crystal; symmetry; system; expt.; method; remark; result
PdO2; Pnnm; (110) surface, ending in O over O and 2 Pd, from the bulk band edges; -; r²SCAN; -; surface electron affinity 7.33 eV
BaPdPt2; P63/mmc; pH: 7; -; a Pourbaix diagram (r2SCAN, with tabulated energies of ions and oxides); -; "aqueous decomposition free energy ΔG_pbx at 1.23 V and pH 7 1.96 eV atom⁻¹; dissolved plus gaseous atom fraction on an O- and H-free basis (pH = 7, E = 1.23 V) 25 %; volume of oxygen-bearing solid decomposition products relative to the original volume at 1.23 V and pH 7 1.1"
CsBr (cesium bromide); P63/mmc, hexagonal; wurtzite-type initial configuration; "CsBr (Pm-3m): Poisson's ratio 0.262 (polycrystal, 260 K, Hill average computed from single-crystal elastic constants); CsBr (cubic, Pm-3m): shear modulus 8.8 GPa (polycrystal, 293 K), Young's modulus 23 GPa (293 K, polycrystalline average calculated from single-crystal elastic data)"; PBEsol; -; "Hill-averaged shear modulus G_H 2.33 GPa; E_VRH 6.47 GPa; relative energy E_rel vs. the CsCl-type polymorph 40.64 meV atom⁻¹; ν_H 0.387"
Sr2ScGaO5; Ima2; Li on Sr's site, in the growth that favours it most; -; r2SCAN with HSE06 band edges; further charges may be stable; defect formation enthalpy with the Fermi energy at midgap 0.72 eV
La2ScInN4; P4/mmm, tetragonal; -; -; PBEsol; -; lowest q = 0 optical phonon frequency ν_opt (minus sign if imaginary) -419.1 cm^-1
Hf4MnSb2; I4/mcm; -; -; r²SCAN; -; bulk modulus B_0 89 GPa
TiSe (titanium monoselenide); Pnma, orthorhombic; (100)-oriented surface, outermost layer Se, subsurface 2 Ti; -; r²SCAN; -; mean in-plane tensile surface stress -0.5 N/m
Sr2Cu(AsO4)2; C2/m; at 300 K; -; r²SCAN; -; "lattice thermal conductivity along the a axis 1.8 W/m·K; lattice thermal conductivity along the b axis 2.0 W/m·K; c-axis phonon thermal conductivity k_ph 1.5 W/m·K"
AgInTeSe; Cc, monoclinic; Fe_In, growth conditions giving the lowest defect formation energy; -; r2SCAN+rVV10 with HSE06 band edges; -; defect formation enthalpy with the Fermi energy at midgap 0.49 eV
PdGe2Te4; R-3m, rhombohedral; -; -; r2SCAN+rVV10; -; formation energy -0.18 eV atom⁻¹
La3PtIn; C2/m, monoclinic; -; -; r²SCAN; -; "ħω_p (intraband, unscreened) 2.27 eV; lowest bare plasma energy over all polarisations 1.89 eV; energy of the lowest-lying plasmon 11.16 eV; negative of the ratio of the real to the imaginary part of the permittivity at 633 nm 0.31; solar absorptance α_s (opaque) 42 %; VLT (10 nm film) 29 %"
BaGdCuTe3; Cmcm, orthorhombic; temperature: 600 K; -; r2SCAN+rVV10; -; "median speed of the phonons responsible for heat conduction along the hardest heat-flow direction 1.4 km s⁻¹; median relaxation time τ of the heat carriers in the most thermally resistive direction 11 ps"
CsRbSiOSeS; C2/m, monoclinic; -; -; r2SCAN+rVV10; -; "first-neighbor distance r(Si–O) 1.70 Å; first-neighbor distance r(Si–S) 2.07 Å; first-neighbor distance r(Si–Se) 2.22 Å; first-neighbor distance r(Rb–S) 3.27 Å; first-neighbor distance r(Cs–O) 3.29 Å"
NaIn2Br3; C2/m; C2 order with 50% unlike pairs; -; PBEsol; doubtful: it relaxed to a cell whose proportions differ from the given one's by over 8%; formation energy -1.00 eV atom⁻¹
Ta2Mn; Cmcm, orthorhombic; -; -; r²SCAN; -; mean atomic volume 15.5 Å3/atom
Ba3As14; P21/c, monoclinic; (010)-oriented surface, outermost layer half a plane of BaAs2, subsurface As, As, As, Ba, As, 2 As, 2 As, As, Ba, As, As, As and BaAs2, from the bulk band edges; -; HSE06; -; surface electron affinity 2.31 eV
C3H3N3O2; P21/c, monoclinic; -; -; r2SCAN+rVV10; -; "highest lattice vibrational frequency 3280 cm^-1; maximum longitudinal phonon frequency at the Gamma point 3280 cm^-1; average phonon frequency 1002 cm^-1; Debye temperature from the mean phonon frequency 1923 K; max. phononic bandgap width 1295 cm^-1; vibrational energy at 0 K 186.4 meV atom⁻¹"
ZnBe2Se3; Cc, monoclinic; N_Se, site at 0.13 0.26 0.87, multiplicity 4, Wyckoff letter a; -; r2SCAN with HSE06 band edges; -; "charge-state transition level (0/-1) referenced to the VBM 0.10 eV; charge-state transition level (0/-1) under the CBM 3.43 eV"
WPt6Cu; P4/mmm; Ga substituting for Pt (next to 4 Cu and 8 Pt), 1 in 24; -; r2SCAN+rVV10; -; density of states within about 0.4 eV of the Fermi energy 0.534 states/eV per atom
BaCaPa2O7; I-4m2; -; -; r²SCAN; -; hole eff. mass (ab plane) 1.1 m_e
Au4Be3; P4/mmm, tetragonal; -; -; r²SCAN; -; mean atomic volume 13.4 Å3/atom
LaBeGe2; Cmcm; -; -; r²SCAN; -; "first-neighbor distance r(Be–Ge) 2.31 Å; first-neighbor distance r(La–Ge) 3.18 Å"
C2H18MnN2O12S2; P-1, triclinic; -; -; r2SCAN+U+rVV10; -; "VBM offset between the two spin channels 1.27 eV; fully spin-polarised energy range at the bottom of the conduction band 0.14 eV"
La5AgS8; I-4, tetragonal; +1.6% biaxial strain in (100), no Poisson relaxation; -; PBEsol; doubtful; hole effective mass (harmonic mean over directions) 1.087 m_e
HfNbV4; F-43m; -; -; r²SCAN; -; density ρ 8.43 g/cm3
Sc2O3 (scandium oxide); -; C_i diffusion, bixbyite, net charge +4; -; HSE06; this method missed its lab check; ΔE_m for three-dimensional migration 1.94 eV
CuNiF5; P-1, triclinic; -; -; r2SCAN+U; -; "modulus of the nickel nuclear quadrupole coupling e²Qq/h 19.7 MHz; frequency of the uppermost Ni NQR line 10.8 MHz"
V3CoNi12; P4/mmm, tetragonal; -; -; r²SCAN; -; "V 3d PDOS per atom integrated over occupied states 3.9; barycentre of the filled part of the V 3d band referenced to the Fermi energy -2.99 eV; Co 3d PDOS per atom integrated over occupied states 7.7; barycentre of the filled part of the Co 3d band referenced to the Fermi energy -2.91 eV; Ni 3d PDOS per atom integrated over occupied states 8.8; barycentre of the filled part of the Ni 3d band referenced to the Fermi energy -2.51 eV"
BaZnMnSe3; Cmcm, orthorhombic; temperature: 300 K; -; r2SCAN+rVV10; -; "lattice thermal conductivity along the a axis 1.7 W/m·K; lattice thermal conductivity along the b axis 1.0 W/m·K; c-axis phonon thermal conductivity k_ph 0.83 W/m·K"
InSiS3; P-31m, trigonal; (2-1-15)-oriented surface, outermost layer 3 S (out of In2S6), subsurface Si, In2S3 (out of In2S6) and Si; -; r2SCAN+rVV10; -; mean in-plane tensile surface stress 0.2 N/m
Ag2MnGeTe4; I-4, tetragonal; -; -; r²SCAN; -; magnetic moment per atom 0.00 μ_B/atom
SrZnSn3; I4mm; -; -; r²SCAN; -; "spectral reflectance R(λ) at 450 nm 61 %; spectral reflectance R(λ) at 550 nm 60 %; spectral reflectance R(λ) at 633 nm 58 %; spectral reflectance R(λ) at 650 nm 57 %"